With r2SCAN, we obtain for Rh5Pd2Pt5 (C2/m) an atomic volume of 14.7 Å3/atom.
Calculations on CaTi2In4 (I4/mmm) with r²SCAN+rVV10 yield a density of states within about 0.2 eV of the Fermi energy of 0.835 states/eV per atom.
Calculations on amorphous 29Ta2O5–23.7Al2O3–47.3HfO2 (mol%) with r²SCAN+rVV10 (remark: a learned potential made the glass) yield an average Al Born effective charge Z* of 3.14 e, an average Hf Born effective charge Z* of 4.96 e, an average O Born effective charge Z* of -2.28 e and an average Ta Born effective charge Z* of 5.62 e.
Calculations on SrCuNi2F8 (Cmmm) with r²SCAN+U yield an E_hull of 98 meV atom⁻¹ and a density of 4.43 g cm⁻³.
With r2SCAN, we obtain for Mg2Si (P4/nmm) a volume-normalized absorption cross section of a small nanosphere in water (400–700 nm) of 6.9 μm²/μm³ and a volume-normalized absorption cross section of a small nanosphere in water (700–1350 nm) of 3.3 μm²/μm³.
Calculations on Rh2Pt6Cu (C2/m) with r2SCAN yield a magnitude of the spin contribution to the rhodium magnetic moment in the presence of SOC of 0.76 μB, a magnitude of the spin contribution to the platinum magnetic moment in the presence of SOC of 0.23 μB and a total m_s (with SOC) of 2.89 μB per formula unit.
Calculations on Sr3Pd7B2 (R-3m) with r2SCAN yield an atomic volume of 17.6 Å3/atom.
Calculations on CIN (R3m) (1 GPa) with rVV10 yield an atomic volume of 23.0 Å3/atom.
Calculations on Ca5In2P6 (Pbam) with r2SCAN yield a square root of the per-axis mean-square displacement (MSD) of Ca at 298 K of 0.099 Å, a square root of the per-axis mean-square displacement (MSD) of In at 298 K of 0.093 Å and a square root of the per-axis mean-square displacement (MSD) of P at 298 K of 0.092 Å.
Calculations on AlPS4 (P21/c) with HSE06 yield a calculated E_g of 3.43 eV.
Calculations on Ca(NH3BH3)2(BH4)2 (Aea2) with r²SCAN+rVV10 shifted to the HSE06 gap yield a refractive index n (λ → ∞) of 1.61, an optical permittivity ε_opt of 2.61, a refractive index n (λ = 589 nm) of 1.63, a double refraction at long wavelengths of 0.028, a 589 nm birefringence of 0.030 and a V-number of 50.
With r2SCAN, we obtain for Lu2Ti4O11 (C2/c) an energy separation ΔE to the next valence band of 0.00 eV.
With r²SCAN+rVV10, we obtain for C17H13BrN4O2 (P-1) a heat of formation of -0.11 eV/atom.
With r²SCAN+U, we obtain for RbNi(SeO4)2 (R-3) a m_h (∥ ab) of 11 m_e and a hole eff. mass (c direction) of 16 m_e.
With r²SCAN+rVV10, we obtain for ordered PbSe0.4Te0.6 (R-3m) an atomic volume of 32.0 Å3/atom.
Calculations on Ca substituting for Mg in Mg2TiIn3S8 (R-3m) (1 in 4) with WC (remark: doubtful: it includes the strain energy of another functional's geometry) yield an energy of substitution of -0.99 eV.
Calculations on a substitutional N impurity at the O site (NO) in triclinic SmBO3 (Wyckoff site 2i, x = 0.38, y = 0.83, z = 0.8) with r²SCAN with HSE06 band edges yield a number of singly occupied orbitals in the +1 charge state of 2, a number of singly occupied orbitals in the 0 charge state of 1 and a number of singly occupied orbitals in the -1 charge state of 0.00.
With PBEsol, we obtain for Hf2Ta2CN3 (P3m1) a calculated E_g of 0.00 eV.
With optB88-vdW, we obtain for Cs2SeCl6(110) (Fm-3m) (14.5 Å thin film) (remark: doubtful: it includes the strain energy of another functional's geometry) a surface energy of 0.26 J m-2.
Calculations on P2-NaCoO2 (P63/mmc) with r²SCAN+U yield a bulk modulus K of 158 GPa.
Calculations on Y3Si5 on Si(110), with segregated Al with r²SCAN with HSE06 band edges (remark: this method failed its lab check) yield an electron Schottky barrier of 0.54 eV and a hole Schottky barrier of 0.58 eV.
Calculations on W2Ru3Ni (Cm) (biaxial ε_∥ = +2.4%, (100) plane) with HSE06 yield a calculated E_g of 0.00 eV.
With r²SCAN+rVV10, we obtain for HgCd2SeS2 (Cmc21) an atomic volume of 26.3 Å3/atom.
Calculations on P63/mmc Sm(0001) on Pnma YF3(010) with r²SCAN+rVV10 yield a shortest distance across the interface of 2.32 Å and an interfacial dipole shift of 0.491 eV.
With HSE06+D3, we obtain for rock salt PbTe (Fm-3m) a calculated E_g of 1.03 eV. In experiments on it, the band gap is 0.3 eV (298 K).
With r2SCAN, we obtain for CsTlPbF4 (I4mm) a principal EFG component V_zz at the Cs site of -7.66 ×10²¹ V/m², an asymmetry parameter η of the Cs EFG tensor of 0.00, a magnitude of C_Q(Cs) of 0.635 MHz, a highest pure quadrupole resonance frequency of cesium of 0.136 MHz, a principal EFG component V_zz at the Tl site of -21.9 ×10²¹ V/m² and an asymmetry parameter η of the Tl EFG tensor of 0.00.
With BEEF-vdW, we obtain for VCuAl (P4/nmm) a density of states within about 0.2 eV of the Fermi energy of 0.558 states/eV per atom.
Calculations on PbPtO3 (R-3) with r²SCAN+rVV10 yield a density of 9.64 g cm⁻³ and an atomisation energy per atom of 4.46 eV/atom.
Calculations on Pt2AgIn4 (R-3m) (on the lattice of Ni2AgIn4) with MACE-MPA-0 (machine-learned potential) yield a Hill shear modulus of 13.61 GPa, a Young's modulus (Voigt–Reuss–Hill average) of 39.31 GPa, a c11 of 117.6 GPa, a c12 of 110.2 GPa, a c13 of 107.0 GPa and a c33 of 201.8 GPa.
With r2SCAN, we obtain for NbSbO4 (P-1) an atomic volume of 13.9 Å3/atom. In experiments on NbSbO4 (Pna21), the volume is 13.47 Å³/atom (diffraction).
Calculations on a cubic Pd3Sn(100)/tetragonal SnF4(001) junction with r²SCAN+rVV10 yield a shortest distance across the interface of 2.36 Å and an interfacial dipole shift of -2.80 eV.
With r2SCAN, we obtain for Ba7Ir12B12 (R-3m) a total m_s (with SOC) of 0.90 μB per formula unit.